Calculated properties

formula  symmetry  system  theory  remark  result  observed
Ba2GdInSe5  Cmc21  -  r2SCAN+rVV10  -  ratio of bulk modulus to shear modulus 1.77; longitudinal wave velocity 3.48 km/s; sound velocity vT (shear mode) 1.98 km/s; average sound velocity 2.20 km/s; θD 211 K; κ_min 0.43 W/m-K  -
vacancy-ordered double perovskite cesium tellurium bromide  -  -  DFT (PBEsol)  -  lowest zone-center optical phonon frequency (negative if imaginary) 27.75 1/cm  -
Eu2 O2 S1  P-3m1  -  r2SCAN meta-GGA  -  interband ε2 averaged over 800–2500 nm 5.2  -
Hg4Se3S  Amm2  -4.5% uniaxial strain along [010]  MS2  -  mean atomic volume 29 Å^3/atom  -
KLi2I3  P-4m2  -  r2SCAN+rVV10  -  distance to the convex hull 20 meV atom⁻¹; cohesive energy 2.88 eV per atom; mass per unit volume 3.53 g/cc; heat of formation with spin-orbit effects included -1.441 eV per atom  -
Ba1 La2 S4  I-42d  -  r2SCAN+rVV10  -  electric field gradient Vzz at Ba 2.04 ×10²¹ V/m²; electric field gradient asymmetry η at the barium nucleus 0.00; absolute value of the nuclear quadrupole coupling constant of barium 11.7 MHz; frequency of the uppermost Ba NQR line 5.83 MHz; electric field gradient Vzz at La 7.13 ×10²¹ V/m²; electric field gradient asymmetry η at the lanthanum nucleus 0.98  -
Ba6 Li2 O40 P12 Pb3  P-1  -  r2SCAN meta-GGA  -  hole effective mass at 3° from the b axis 3.8 m₀; hole effective mass at 4° from the a* axis 11 m₀  -
YCo3ZnB  P6/mmm  -  r2SCAN meta-GGA  -  Y 4d projected DOS at the Fermi level (states/eV per Y atom) 0.37; Co 3d projected DOS at the Fermi level (states/eV per Co atom) 0.82; Zn 3d projected DOS at the Fermi level (states/eV per Zn atom) 0.014; B 2p projected DOS at the Fermi level (states/eV per B atom) 0.22  -
NiPdRhS4  Imma  -  r2SCAN meta-GGA  -  real part of the dielectric constant at a wavelength of 633 nm 4.5; optical dielectric constant (imaginary part, 633 nm) 16  -
NiPt5  C2/m  -  r2SCAN meta-GGA  -  ΔEf -0.1 eV per atom  -
V3Cr5  P4/mmm  -  rSCAN  -  calculated band gap 0.0 eV  -
Mg2 S3 Sr1  P-3m1  Mg_i, under the most favorable growth conditions for the defect  r2SCAN with HSE06 band edges  further charges may be stable  formation energy E_f of the defect with charge +2 for a Fermi level at the top of the valence band -2.65 eV; formation energy E_f of the defect with charge +1 for a Fermi level at the top of the valence band 0.77 eV; formation energy E_f of the defect with charge 0 for a Fermi level at the top of the valence band 4.27 eV  -
Hf2 S1 Se3  P21/m  2D sheet, thickness of 2 layers  DFT-LDA  -  calculated direct band gap 0.570 eV  bulk Hf2 S1 Se3 (alloy, P-3m1): band gap = 1.35 eV (300 K, optical absorption edge)
Ag2 Pd1  C2/m  -  r2SCAN meta-GGA  -  interband ε2 averaged over 800–2500 nm 15  -
NiV2O6  P-1  -  HSE06 hybrid DFT  -  phonon mean free path at 50% cumulative lattice thermal conductivity at 300 K (BTE, HSE06) 24.4 nm; four-phonon scattering fraction for heat-carrying phonons at 300 K (BTE, HSE06) 7.9 %  -
Ba9 Ge3 N2  P-3m1  -  r2SCAN meta-GGA  -  electric field gradient Vzz at N -0.03 ×10²¹ V/m²  -
Al1 As3 Sr3  Cmce  neutral V_As, 8f site at (0, 0.21, 0.4), As-rich conditions  r2SCAN+rVV10  -  formation energy without structural relaxation 3.89 eV  -
As1 Bi1 Se1  Pnma  -  r2SCAN+rVV10  -  closest As–As contact distance 2.52 angstrom; nearest-neighbour Bi–Se distance 2.77 angstrom  -
Rb2CaMgAs2  P-4m2  -  PET-OMat-S (machine-learned potential)  -  lowest zone-center optical phonon frequency (negative if imaginary) 58.65 1/cm  -
U4Ru7As6  Im-3m  -  r2SCAN meta-GGA  -  nearest-neighbour Ru–As distance 2.61 angstrom; nearest-neighbour U–Ru distance 2.95 angstrom  -
monoclinic zirconia  -  (O_i + Ti_Zr) complex  HSE06 hybrid DFT  -  metastable (-1/0) level relative to the valence band maximum 2.74 eV; metastable (-1/0) level's depth below the conduction band minimum 2.47 eV; metastable (-2/-1) level relative to the valence band maximum 1.98 eV; metastable (-2/-1) level's depth below the conduction band minimum 3.23 eV  -
Ca5Ge2As6  Pbam  -  HSE06 hybrid DFT  -  calculated direct band gap 0.53 eV; calculated Eg^SOC 0.44 eV; calculated minimum vertical band gap in the presence of SOC 0.47 eV  -
In1 Rh2 Sc1  Fm-3m  -  r2SCAN meta-GGA  -  reflectivity at 450 nm 45 %; reflectivity at 550 nm 39 %; reflectivity at 633 nm 54 %; reflectivity at 650 nm 56 %  -
Ni8 Sc3 Y1  P3m1  -  r2SCAN meta-GGA  -  electric field gradient Vzz at Y -0.33 ×10²¹ V/m²; electric field gradient asymmetry η at the yttrium nucleus 0.00  -
orthorhombic YSi(010) on a trigonal PtSe2(0001) substrate  -  -  r2SCAN+rVV10  -  work of separation per unit area 1.47 J/m^2; shortest film–substrate distance 2.78 angstrom; contact potential difference V_CPD -2.45 eV  -
Rh1 Si1 Te3  R-3  temperature: 300 K  r2SCAN+rVV10  -  median phonon group velocity (heat-carrying modes, κ_max direction) 2.1 km/s; median τph (heat carriers, highest-κ direction) 54 ps  -
luzonite Ga3AlAs4  P-43m  As on Ga's site, in the growth that favours it most  r2SCAN with HSE06 band edges  further charges may be stable  E_form (EF at midgap) 1.58 eV  -
Pt3 Y7  P63mc  -  r2SCAN meta-GGA  metallic, and in good metals electrons carry most of the heat  ratio of bulk modulus to shear modulus 3.31; longitudinal wave velocity 3.45 km/s; sound velocity vT (shear mode) 1.60 km/s; average sound velocity 1.81 km/s; θD 179 K; κ_min 0.41 W/m-K  -
calcium orthostannate  Pbam  -1.5% biaxial strain parallel to (001)  HSE06 hybrid DFT  -  calculated band gap 4.5 eV  unstrained Ca2SnO4 (Pbam): band gap = 5.05 eV
N2 Si1 Sr1  P21/c  temperature: 600 K  r2SCAN meta-GGA  -  50% quantile of the κL-weighted phonon frequency distribution for a 100 nm grain size 151 1/cm; 90% quantile of the κL-weighted phonon frequency distribution for a 100 nm grain size 719 1/cm  -
Co4 Fe6 Ni1 Pd1  C2/m  -  DFT-LDA  -  net magnetization 2.0 μB/atom  -
LaY3V4O16  C222  at 600 K  r2SCAN meta-GGA  -  cubic force at classical thermal amplitudes (% of harmonic) 19; percentage contribution of four-phonon processes to the scattering of heat-carrying phonons 14; Wigner coherence term as a percentage of total κL 25  -